Simulation summary

Q: What does r2SCAN give for CaNi2Si (Cmcm, no. 63)?
A: The atomic volume is 16.7 Å3/atom.
In experiments on CaNi2Si (P63/mmc), the volume is 17.16 Å³/atom (diffraction).

Task: estimate the r2SCAN result for Mn2BiSb (Pmmn).
Answer: magnetization μ_0M (r2SCAN) 0.98 T, μ0H_a (r2SCAN, self-consistent) 6.0 T, upper bound on (BH)_max from self-consistent r2SCAN 190 kJ/m³ and dimensionless magnetic hardness calculated self-consistently with r²SCAN 1.75

Task: estimate the r2SCAN result for CCrGaNb (P-3m1, no. 164).
Answer: free-carrier plasma energy without interband screening 2.88 eV, smallest principal value of unscreened ħω_p 1.00 eV, position of the lowest plasmon resonance 18.28 eV, solar absorptivity of the opaque material 45 %, daylight transmission at 10 nm thickness 20 % and hyperbolic bandwidth 0.01 eV

Task: estimate the r2SCAN result for ClLuO4Sb2 (P4/mmm, no. 123).
Answer: softest optical mode frequency at q = 0 (negative if unstable) 72.84 cm-1, mean clamped-ion dielectric constant 5.498 and directionally averaged long-wavelength refractive index 2.345

Task: estimate the r2SCAN+D4 result for C2Er4O (R-3m, no. 166).
Answer: density 9.53 g cm⁻³, ΔE vs. competing phases 9 meV atom⁻¹ and density of states at the Fermi level 0.29 per eV per atom

Task: estimate the r2SCAN+rVV10 result for CLiNS (Pnma, no. 62).
Answer: formation energy per atom -0.46 eV atom⁻¹

Task: estimate the HSE06 with spin–orbit coupling result for CuPSr (P6_3/mmc, no. 194).
Answer: 300 K conductivity-to-relaxation-time ratio (undoped) 0.0033 ×10¹⁸ per Ω m s, 600 K conductivity-to-relaxation-time ratio (undoped) 0.28 ×10¹⁸ per Ω m s and 900 K conductivity-to-relaxation-time ratio (undoped) 1.5 ×10¹⁸ per Ω m s

Task: estimate the HSE06+BSE result for As2BaO8Zr (C2/m, no. 12).
Answer: binding energy of the first direct exciton 1.019 eV, energy of the first bright exciton 4.863 eV and 589 nm refractive index with excitonic contributions included 1.861

Task: estimate the r2SCAN result for GaNiYb (Pnma, no. 62).
Answer: intraband plasma frequency 3.25 eV, rms Fermi velocity ⟨v_F²⟩^(1/2) 2.52 ×10⁵ m/s, ρλ 12.9 ×10⁻¹⁶ Ω m², plasma frequency along the direction where it is lowest 2.35 eV, ωp,max 3.84 eV and ρλ along the most favorable axis 9.21 ×10⁻¹⁶ Ω m²

Q: What does r2SCAN+rVV10 give for Br2HPa (P6_3/mmc, no. 194)?
A: The intraband plasma frequency is 0.30 eV, the rms Fermi velocity ⟨v_F²⟩^(1/2) is 1.36 ×10⁵ m/s, the ρλ is 814 ×10⁻¹⁶ Ω m², the plasma frequency along the direction where it is lowest is 0.01 eV, the ωp,max is 0.37 eV and the ρλ along the most favorable axis is 543 ×10⁻¹⁶ Ω m².

Task: estimate the r2SCAN result for Ba3YAl2O8 (P2/c).
Answer: ⟨V_Bader⟩(Ba) 24.1 Å^3, ⟨V_Bader⟩(Y) 11.9 Å^3, ⟨V_Bader⟩(Al) 3.5 Å^3 and ⟨V_Bader⟩(O) 16.4 Å^3

Task: estimate the r2SCAN with spin–orbit coupling result for Al2CoHf2Ir2Mn (P-4m2, no. 115).
Answer: orbital contribution to the Co magnetic moment with spins oriented along the a axis 0.047 μ_B

Q: What does HSE06 with spin–orbit coupling give for negative charge carriers (e⁻) in PSr (P-62m, no. 189)?
A: The maximum PF/τ at 300 K is 9.8 ×10¹⁰ W/(m K² s), the maximum PF/τ at 600 K is 33 ×10¹⁰ W/(m K² s) and the maximum PF/τ at 900 K is 62 ×10¹⁰ W/(m K² s).

Q: What does r2SCAN+rVV10 give for Ce3Cs3S8Sn (R-3m, no. 166)?
A: The formation energy per atom is -1.78 eV atom⁻¹.

Q: What does r2SCAN give for MnSiTe4Tl2 (I-42m, no. 121)?
A: The me* is 0.43 mₑ.

Task: estimate the r2SCAN shifted to the HSE06 gap result for F6HgK2Zn (Fm-3m, no. 225).
Answer: long-wavelength limit of the optical refractive index n∞ 1.54, high-frequency relative permittivity 2.36, index of refraction at 589 nm 1.55, constringence 46, threshold energy for direct absorption of 1 per micrometer 5.15 eV and theoretical absorption edge offset above Eg 1.43 eV

Q: What does r2SCAN give for AsBaO6Te (P312, no. 149)?
A: The N(EF) with SOC is 0.30 per eV per atom.

Task: estimate the r2SCAN result for AuIn8Sn2 (C2/m, no. 12).
Answer: elastic shear modulus 9.2 GPa, Young's modulus (Y) 25.9 GPa, Poisson's ratio ν 0.40, density 7.71 g cm⁻³, bulk modulus B 42.6 GPa and A^U 0.48

Q: What does rev-vdW-DF2 give for NbS (P-6m2) (remark: without LO-TO splitting)?
A: The maximum zone-center phonon frequency (no LO-TO splitting) is 364 cm-1.

Task: estimate the HSE06 result for a chemically disordered alloy of Ba2LaNb0.25Bi0.75O6 (C2/m, no. 12).
Answer: bandgap calculated with spin–orbit coupling (SOC) 3.73 eV

Task: estimate the r2SCAN+rVV10 result for trigonal SiO2(10-11)/cubic C(110), lattice match 2.
Answer: shortest interatomic distance across the interface 1.40 Å

Task: estimate the r2SCAN+U result for F5FeLi (C2/c, no. 15).
Answer: me* 6.10 mₑ

Task: estimate the SCAN+rVV10 result for Br3F (Cmc2_1, no. 36).
Answer: atomic volume 26.6 Å3/atom

Q: What does r2SCAN give for Ba2Cu4Ge3Sn (P-4m2, no. 115)?
A: The Ba 5d contribution to N(EF) in states per eV per Ba atom is 0.48, the Cu 3d contribution to N(EF) in states per eV per Cu atom is 0.16, the Sn 5s contribution to N(EF) in states per eV per Sn atom is 0.067, the Sn 5p contribution to N(EF) in states per eV per Sn atom is 0.43, the Ge 4s contribution to N(EF) in states per eV per Ge atom is 0.044 and the Ge 4p contribution to N(EF) in states per eV per Ge atom is 0.62.